First-principles data

r²SCAN predicts that a freestanding sheet of B2CTe has a density of states N(E) averaged over approximately E_F ± 0.2 eV of 0.238 states/eV per atom.

GGA-PBE gives D019 Co3Nb a density of states N(E) averaged over approximately E_F ± 0.2 eV of 1.007 states/eV per atom.

GGA-PBE gives Ag5CuSn2 [Pm] (-3.6% [001] uniaxial strain, lateral dimensions fixed) a density of states N(E) averaged over approximately E_F ± 0.2 eV of 0.272 states/eV per atom, an energy relative to the unstrained structure of 10.15 meV atom⁻¹ and an applied uniaxial stress (σ > 0 for tension) of -5.110 GPa.

SCAN gives SnGe [F-43m] a density of states N(E) averaged over approximately E_F ± 0.2 eV of 0.034 states/eV per atom.

PBE+D3(BJ)+SOC gives NiAs-type SnCu [P63/mmc] (+2.4% biaxial strain in the (0001) plane) a density of states N(E) averaged over approximately E_F ± 0.2 eV of 0.323 states/eV per atom, a ⟨v_F⟩ of 11.06 10⁵ m/s, an energy relative to the unstrained structure of 12.03 meV atom⁻¹ and an average in-plane stress (tensile positive) of 4.248 GPa.

r²SCAN predicts that AlCNb2 MAX phase [P63/mmc] (biaxially strained by -1.5% in the (10-10) plane) has a density of states N(E) averaged over approximately E_F ± 0.2 eV of 0.367 states/eV per atom, an energy relative to the unstrained structure of 7.724 meV atom⁻¹ and an average in-plane stress (tensile positive) of -5.712 GPa.

RPBE predicts that Ag2AuSb [P3m1] has a density of states N(E) averaged over approximately E_F ± 0.2 eV of 0.348 states/eV per atom.

GGA-PBE gives AlCuRu2 [Fm-3m] a density of states N(E) averaged over approximately E_F ± 0.2 eV of 1.222 states/eV per atom and a ⟨v_F⟩ of 3.553 10⁵ m/s.

r²SCAN predicts that LaTl [Pm-3m] (constrained to the CaTl lattice) has a density of states N(E) averaged over approximately E_F ± 0.2 eV of 0.811 states/eV per atom and a ⟨v_F⟩ of 2.816 10⁵ m/s.

SCAN gives C2Sc [P6/mmm] a density of states N(E) averaged over approximately E_F ± 0.2 eV of 0.327 states/eV per atom and a ⟨v_F⟩ of 6.751 10⁵ m/s.

rev-vdW-DF2 predicts that a freestanding sheet of S2Ta (bilayer, one layer rotated by 180°, S directly above S) has a density of states N(E) averaged over approximately E_F ± 0.2 eV of 0.514 states/eV per atom and an interlayer binding energy E_b of the two sheets of 0.279 J m-2.

LDA gives Al2Ti [Immm] a density of states N(E) averaged over approximately E_F ± 0.2 eV of 0.935 states/eV per atom and a ⟨v_F⟩ of 3.260 10⁵ m/s.

LDA (VWN) gives a freestanding sheet of SeSnTe (180°-twisted bilayer, Te-on-Se stacking) a density of states N(E) averaged over approximately E_F ± 0.2 eV of 0.422 states/eV per atom.

GGA-PBE gives YGa2 [P6/mmm] a density of states N(E) averaged over approximately E_F ± 0.2 eV of 0.432 states/eV per atom and a ⟨v_F⟩ of 6.258 10⁵ m/s.

BLYP gives Ti2CN [R3m] a density of states N(E) averaged over approximately E_F ± 0.2 eV of 0.473 states/eV per atom and a ⟨v_F⟩ of 3.541 10⁵ m/s.

GGA-PBEsol predicts that Pd [Fm-3m] (-1.2% uniaxial strain along [001]) has a density of states N(E) averaged over approximately E_F ± 0.2 eV of 2.116 states/eV per atom, a ⟨v_F⟩ of 3.006 10⁵ m/s, an intraband plasma frequency ω_p (isotropic average) of 7.488 eV, an unscreened plasma energy in the basal plane of 7.508 eV, a Drude ħω_p (c-axis component) of 7.447 eV and an orientation-averaged ρλ product of 4.030 10⁻¹⁶ Ω m². When unstrained Pd (Fm-3m) is measured, the plasma energy is 5.46 eV (Drude fit by eye to infrared optical constants) and the plasma energy is 6.5 eV (crystalline, Drude range up to 0.16 eV, damping 0.16 eV, optical).

optB88-vdW gives MoNb [Pm-3m] a density of states N(E) averaged over approximately E_F ± 0.2 eV of 0.605 states/eV per atom.

LDA gives CrB-type BNi (biaxially strained by -2.4% in the (100) plane) a density of states N(E) averaged over approximately E_F ± 0.2 eV of 0.288 states/eV per atom, a ⟨v_F⟩ of 4.343 10⁵ m/s, an energy relative to the unstrained structure of 12.76 meV atom⁻¹ and an average in-plane stress (tensile positive) of -11.57 GPa.

GGA-PBE predicts that C3NbTaW [P3m1] has a density of states N(E) averaged over approximately E_F ± 0.2 eV of 0.415 states/eV per atom.

GGA-PBE gives TiAl3-type Ga3Ta (biaxially strained by -1.2% in the (001) plane) a density of states N(E) averaged over approximately E_F ± 0.2 eV of 0.202 states/eV per atom, a ⟨v_F⟩ of 3.842 10⁵ m/s, an energy relative to the unstrained structure of 3.808 meV atom⁻¹ and an average in-plane stress (tensile positive) of -3.653 GPa.

r²SCAN predicts that Al3B2N3Sb2 [R3m] (pressure: 4 GPa) (remark: doubtful) has a density of states N(E) averaged over approximately E_F ± 0.2 eV of 0.178 states/eV per atom.

GGA-PBEsol predicts that the (0 1 0) surface of C5Hf2NbTi2 [Imm2] (6.7-Å-thick slab) (remark: doubtful) has a density of states N(E) averaged over approximately E_F ± 0.2 eV of 0.200 states/eV per atom.

GGA-PBEsol predicts that anti-CdI2-type Ag2F has a density of states N(E) averaged over approximately E_F ± 0.2 eV of 0.123 states/eV per atom.

r²SCAN predicts that B2 HfRu [Pm-3m] has a density of states N(E) averaged over approximately E_F ± 0.2 eV of 0.173 states/eV per atom and a ⟨v_F⟩ of 6.980 10⁵ m/s.

r²SCAN gives cubic NZr (biaxially strained by -2% in the (001) plane) a density of states N(E) averaged over approximately E_F ± 0.2 eV of 0.313 states/eV per atom, a ⟨v_F⟩ of 10.56 10⁵ m/s, an intraband plasma frequency ω_p (isotropic average) of 9.155 eV, an unscreened plasma energy in the basal plane of 9.259 eV, a Drude ħω_p (c-axis component) of 8.942 eV and an orientation-averaged ρλ product of 6.515 10⁻¹⁶ Ω m². As measured, NZr (Fm-3m) has a plasma energy of 7.35 eV (film, 295 K, Drude-Lorentz fit to published optical spectra) and a plasma energy of 7.66 eV (film, 295 K, Drude-Lorentz fit to published optical spectra).

optB86b-vdW gives RuMo [R-3m] (on the lattice of RuRh) a density of states N(E) averaged over approximately E_F ± 0.2 eV of 0.955 states/eV per atom and a ⟨v_F⟩ of 6.077 10⁵ m/s.

LAK predicts that rutile-type O2Ru has a density of states N(E) averaged over approximately E_F ± 0.2 eV of 0.444 states/eV per atom.

r²SCAN predicts that COTaV [P-6m2] has a density of states N(E) averaged over approximately E_F ± 0.2 eV of 0.642 states/eV per atom and a ⟨v_F⟩ of 3.105 10⁵ m/s.

GGA-PBE predicts that AlB2-type B2Ti has a density of states N(E) averaged over approximately E_F ± 0.2 eV of 0.130 states/eV per atom, an orientation-averaged ρλ product of 23.49 10⁻¹⁶ Ω m², a basal-plane ρλ of 21.45 10⁻¹⁶ Ω m² and a ρ_0 × λ (∥ c) of 28.97 10⁻¹⁶ Ω m².

GGA-PBE gives AuCu3-type In3Y (remark: doubtful) a density of states N(E) averaged over approximately E_F ± 0.2 eV of 0.465 states/eV per atom.

r²SCAN predicts that AlB2-type B2Sc (biaxially strained by -1.6% in the (10-10) plane) has a density of states N(E) averaged over approximately E_F ± 0.2 eV of 0.272 states/eV per atom, a ⟨v_F⟩ of 6.388 10⁵ m/s, an intraband plasma frequency ω_p (isotropic average) of 5.618 eV, an orientation-averaged ρλ product of 10.61 10⁻¹⁶ Ω m², an energy relative to the unstrained structure of 8.501 meV atom⁻¹ and an average in-plane stress (tensile positive) of -8.721 GPa.

r²SCAN predicts that hcp Cd [P63/mmc] (+1.6% [0001] uniaxial strain, lateral dimensions fixed) has a density of states N(E) averaged over approximately E_F ± 0.2 eV of 0.205 states/eV per atom and a ⟨v_F⟩ of 15.02 10⁵ m/s.